- Cu2BeGeTe4 (I-4, no. 82): r²SCAN+rVV10 me* 0.21 mₑ
- LaGaBi2 (P6/mmm, no. 191): r²SCAN+rVV10 atomic volume 29.2 Å3/atom; vs observed: volume 29.10 Å³/atom (295 K, diffraction)
- Cs3Lu2Cl9 (R-3c, no. 167): r²SCAN+rVV10 first-neighbor distance r(Lu–Cl) 2.49 angstrom, first-neighbor distance r(Cs–Cl) 3.64 angstrom
- Ba6Ag2S (P21/c): HSE06 calculated energy gap 0.00 eV